First-principles data

F on O's site next to F on O's site in bixbyite In2O3 in Ia-3 was studied in hybrid DFT (HSE06) (remark: shallow levels aren't counted), where its energetically favoured charge state throughout the gap equals 2 e.
Within DFT (r2SCAN), SnSb₃ in R-3m, No. 166 (+1% uniaxial strain along [11-20]) is found to have a DOS within ~0.2 eV of EF of 0.286 states/eV per atom, a strain energy Es of 0.591 meV per atom and a uniaxial stress σ (positive in tension) of 0.619 GPa.
Ag₂ZnSiTe₄ in I-4, No. 82 (temperature: 300) was studied in r2SCAN+rVV10, where its κL,c(300 K) from DFT (r2SCAN) + phonon BTE equals 0.94 W m⁻¹ K⁻¹.
monolayer tungsten disulfide covered by rhombohedral alumina(0001) was studied in r2SCAN+rVV10 (remark: this method missed its lab check), where its out-of-plane high-frequency dielectric constant of the film equals 3.09.
Y₂Cu₂O₅ in Pna2₁, No. 33 was studied in r2SCAN and HSE06, where its highest longitudinal piezoelectric constant e equals 0.08 C/m2, its largest longitudinal piezoelectric modulus d equals 0.2 pC/N, its max. piezo charge constant d (shear mode) equals 0.5 pC/N, its magnitude of the hydrostatic piezoelectric coefficient dh equals 0.8 pC/N, its maximum longitudinal piezoelectric voltage coefficient equals 2.1 mV m/N and its maximum k_t² equals 0.0 %.
LiBa₄B₃N₆ in Im-3m, No. 229 was studied in DFT (r2SCAN), where its shear elastic modulus equals 29.8 GPa and its Young's modulus equals 78.1 GPa.
InGa3N4 in Cm was studied in DFT (r2SCAN), where its powder SHG coefficient equals 3.32 pm/V, its largest nonlinear optical coefficient d with fundamental and second harmonic polarised in the same direction equals 5.55 pm/V and its nonlinear optical Miller delta δM equals 0.026 pm/V.
Within hybrid DFT (HSE06), InCuS2 in P3m1 is found to have a calculated Eg of 1.49 eV. Experiment gives InCuS2 (chalcopyrite) a band gap of 1.5 eV (direct, rounded value).
Within DFT (r2SCAN), Ti₃WN₆ in Ia-3, No. 206 is found to have a mass density of 6.43 g cm⁻³ and a cohesion energy of 6.31 eV/atom.
Within DFT-LDA, V₂Cr₃Ru in R-3m, No. 166 (on the lattice of Ta2Cr3Ru) is found to have a calculated Eg of 0.00 eV.
neodymium disulfide (100) covered by titanium disilicide (010) (Cmcm) was studied in r2SCAN+rVV10, where its shortest nearest-neighbour distance across the interface equals 2.40 angstrom and its interface dipole potential equals -0.96 eV.
Nd₃FeGaS₇ in P6₃, No. 173 was studied in DFT (r2SCAN), where its formation enthalpy equals -1.77 eV/atom.
Within DFT (r2SCAN), Ag3Zn2Ga in Cmcm is found to have a closest Zn–Zn contact distance of 2.51 angstrom, an Ag–Zn nearest-neighbor distance of 2.71 angstrom, a Zn–Ga nearest-neighbor distance of 2.75 angstrom and an Ag–Ga nearest-neighbor distance of 2.77 angstrom.
Within DFT (r2SCAN), Ta₆Nb₅Al in Immm, No. 71 is found to have a 450 nm reflectance of 49 %, a 550 nm reflectance of 54 %, a 633 nm reflectance of 64 % and a 650 nm reflectance of 67 %.
MoPt2-type VPt₂ (-2.25% biaxial strain in the (010) plane) was studied in DFT (PBEsol), where its lowest q = 0 optical phonon frequency ν_opt (minus sign if imaginary) equals 110.1 cm⁻¹.
Within hybrid DFT (HSE06), AmO2 in Fm-3m is found to have a calculated Eg (direct) of 1.36 eV.
L12 TiCo₃ (-1.5% biaxial strain in the (001) plane) was studied in MACE-MPA-0 (machine-learned potential), where its average volume per atom equals 11.5 A^3/atom. As measured, unstrained TiCo3 (Pm-3m) has a volume of 11.80 Å³/atom (diffraction).
Within DFT (PBEsol), PdCu2Sn4 in C2/m is found to have a lowest q = 0 optical phonon frequency ν_opt (minus sign if imaginary) of 66.24 cm⁻¹.
Within rMS-RPBEl, ZrV₅C₆ in P4/mmm, No. 123 (remark: doubtful: it includes the strain energy of another functional's geometry) is found to have a formation enthalpy of -0.42 eV/atom.
TaW₂C₃ in P6₃/mmc, No. 194 was studied in DFT (r2SCAN), where its shear elastic modulus equals 216 GPa and its Young's modulus equals 544 GPa.
Within DFT (r2SCAN), Sc₆IrZn₃ in P2₁/m, No. 11 is found to have a formation enthalpy of -0.47 eV/atom.
TeOF₂ in P2₁, No. 4 was studied in DFT (r2SCAN), where its ferroelectric switching barrier (upper bound) equals 52.5 meV per atom, its upper limit on the depth of the polar energy well equals 17.3 meV per atom, its intrinsic coercive field Ec (upper bound) equals 129 MV/cm and its E_nonpolar − E_polar equals 52.5 meV per atom.
Within DFT (r2SCAN), IrSn₄ in P3₁21, No. 152 is found to have a C11 of 147 GPa, a C12 of 61.6 GPa, a C13 of 54.8 GPa, a C33 of 178 GPa, a C44 of 54.6 GPa and a C14 of 11.0 GPa.
Within DFT (r2SCAN), ScZrAuZn in Pmm2, No. 25 is found to have a N_3d(EF) of Sc in states/(eV·Sc atom) of 0.66, a N_4d(EF) of Zr in states/(eV·Zr atom) of 0.85, a N_5d(EF) of Au in states/(eV·Au atom) of 0.10 and a N_3d(EF) of Zn in states/(eV·Zn atom) of 0.010.
Within r2SCAN with HSE06 band edges, a Vac_{O} center in zircon-type ZrSiO₄ (remark: further charges may be stable) is found to have a number of unpaired electrons in the +2 charge state of 0.00, a number of unpaired electrons in the 0 charge state of 0.00, a number of unpaired electrons in the -1 charge state of 1 and a number of unpaired electrons in the -2 charge state of 2.
N on O's site in LiC2O2 in C2/m (site 4h at 0 0.26 0.5, in the growth that favours it most) was studied in r2SCAN with HSE06 band edges, where its formation energy in the 0 charge state with the Fermi level at the valence band maximum equals 2.48 eV and its formation energy in the -1 charge state with the Fermi level at the valence band maximum equals 5.13 eV.
Within DFT (r2SCAN), Y₆ZnSe₅ in C2/m, No. 12 is found to have a Vzz at the Zn nucleus of 0.61 ×10²¹ V/m², an EFG asymmetry parameter η at the Zn site of 0.33, a magnitude of the Zn quadrupole coupling constant of 1.79 MHz and a max. NQR freq. (Zn) of 0.527 MHz.
HfSi₂ in P6₂22, No. 180 was studied in DFT (r2SCAN), where its shear elastic modulus equals 113 GPa and its Young's modulus equals 268 GPa.
NiZrF6 in Fm-3m (-1.5% biaxial strain in the (001) plane) was studied in hybrid DFT (HSE06), where its calculated Eg equals 6.28 eV.
Within DFT (r2SCAN), TiPt₂Zn in I4/mmm, No. 139 is found to have a DOS at EF of 0.15 per eV per atom.
RbCdAs in P63/mmc was studied in r2SCAN+rVV10, where its VB1–VB2 splitting equals 0.00 eV.
O vacancy in NaNdTiO4 in P4/nmm (site 2c at 0.25 0.25 0.91) was studied in r2SCAN with HSE06 band edges (remark: The perfect crystal gains by a distortion that a defect or a carrier set off in another calculation, so it is probably unstable at 0 K, and these numbers are for the undistorted form), where its number of unpaired electrons in the +2 charge state equals 0.00, its number of unpaired electrons in the +1 charge state equals 1 and its number of unpaired electrons in the 0 charge state equals 0.00.